calcium platinum antimonide (Ca3Pt2Sb3) (space group Cmcm) was studied in DFT (r2SCAN), where its volume equals 24 Å³ per atom.

intermetallic VCo3 (space group Pm-3m) (+1.6% biaxial strain in the (001) plane) was studied in DFT-LDA, where its volume equals 10 Å³ per atom. Experiment gives unstrained VCo3 (P6/mmm) a volume of 11.21 Å³/atom (diffraction).

Within DFT (r2SCAN), titanium cadmium oxide (Ti4Cd2O) (space group C2/m) is found to have a volume of 16 Å³ per atom.

barium magnesium silicide (Ba2Mg5Si3) (space group P4mm) was studied in DFT (PBEsol), where its volume equals 25 Å³ per atom.

Within DFT (r2SCAN), WSiO4 (space group I4_1md) is found to have a volume of 9 Å³ per atom.

intermetallic LaNi2Ga2 (space group I4/mmm) was studied in DFT (PBEsol), where its volume equals 17 Å³ per atom.

Fe2GaO2(BO3) (space group Pbam) was studied in r2SCAN+U, where its volume equals 10 Å³ per atom.

lead tin oxide (PbSnO3) (space group R-3) (+3% uniaxial strain along [1-100]) was studied in DFT (PBEsol), where its volume equals 16 Å³ per atom. Experiment gives unstrained PbSnO3 (Fd-3m) a volume of 15.39 Å³/atom (diffraction).

Nb2Co2Ga (space group P4/mbm) was studied in DFT (r2SCAN), where its volume equals 14 Å³ per atom.

Within PET-OMat-S (machine-learned potential), intermetallic Y2TiRh3 (space group P4/mmm) is found to have a volume of 18 Å³ per atom.

Within r2SCAN+rVV10, indium aluminum arsenide (In2AlAs3) (space group Cmc2_1) is found to have a volume of 26 Å³ per atom.

Within DFT (r2SCAN), intermetallic TaNb3W4 (space group Pmmm) is found to have a volume of 17 Å³ per atom.

lanthanum iridium silicide (LaIrSi2) (space group Cmcm) was studied in DFT (PBEsol), where its volume equals 19 Å³ per atom.

magnesium zinc tin fluoride (Mg2ZnSnF8) (space group Cmmm) was studied in DFT (r2SCAN), where its volume equals 13 Å³ per atom.

Cd4S3Se (space group Pmm2) was studied in DFT (PBEsol), where its volume equals 26 Å³ per atom.

Within DFT (r2SCAN), barium zinc germanide (BaZnGe) (space group P-6m2) is found to have a volume of 27 Å³ per atom. In the lab, BaZnGe (P63/mmc) shows a volume of 27.68 Å³/atom (diffraction).

C18H13ClN2O (space group P-1) was studied in r2SCAN+rVV10, where its volume equals 10 Å³ per atom.

MgHg2Hf3Ti3Ag3 (space group Cmm2) (+1% uniaxial strain along [010]) was studied in DFT (r2SCAN), where its volume equals 19 Å³ per atom.

Cu3ScO6 (space group Cmmm) was studied in r2SCAN+U, where its volume equals 10 Å³ per atom.

intermetallic Pt2CuGa (space group P4/mmm) was studied in hybrid DFT (HSE06), where its volume equals 14 Å³ per atom.

GeSiC2 (space group R3m) was studied in GFN1-xTB (tight binding), where its volume equals 13 Å³ per atom.

Within DFT (r2SCAN), Hg4S2SeTe (space group R3m) is found to have a volume of 29 Å³ per atom.

hcp Nb (space group P6_3/mmc) was studied in MS-B86bl, where its volume equals 18 Å³ per atom. As measured, Nb (Im-3m) has a volume of 18.56 Å³/atom (diffraction).

Within DFT (r2SCAN), zirconium iron germanide (Zr3FeGe3) (space group C2/m) is found to have a volume of 18 Å³ per atom.